Formula; Symmetry; Case; Theory; Volume [Å³/atom]; measured
Cr4Mg; I4/m; -; PET-OMat-S (machine-learned potential); 12.7; -
SrTiO3; R-3; +1.5% biaxial strain in the (10-10) plane; PBEsol; 13.2; unstrained SrTiO3 (Pm-3m): volume = 11.85 Å³/atom (diffraction)
Rh2AgZn3; P4/mmm; -; r2SCAN; 14.0; -
ZrPdGa; P63/mmc; -; OFR2; 16.6; -
Sc4Au3Zn; P4/mmm; -; BEEF-vdW; 19.8; -
Tl2CaTe2; R-3m; -; rev-vdW-DF2; 34.7; -
W2Pt3; I4/mmm; -; r2SCAN; 15.4; -
Ni5Cu2Au2; Immm; -; MACE-MPA-0 (machine-learned potential); 12.7; -
BiGaHfO5; C2/c; -; r2SCAN; 13.6; -
SrPdAl5; P4/mmm; -; r2SCAN; 19.5; -
LiCuMnSe2; P3m1; -; r2SCAN; 19.0; -
Ca2NiAl3; P63/mmc; -; r2SCAN; 19.4; -